Laboratory data

K2NaCrF6 (elpasolite, Fm-3m, Z = 4) by measurement -> unit cell volume 566.6 Å³, or 14.17 Å³ per atom
HoP5O14 (C2/c, Z = 8, diffraction) by measurement -> unit cell volume 2043 Å³, or 12.77 Å³ per atom
Ba2InAlO5 (P63/mmc, 36 atoms per cell) by measurement -> unit cell volume 568 Å³, or 15.78 Å³ per atom
HfMo2 (Fd-3m, 24 atoms per cell, diffraction) by measurement -> unit cell volume 431.2 Å³, or 17.97 Å³ per atom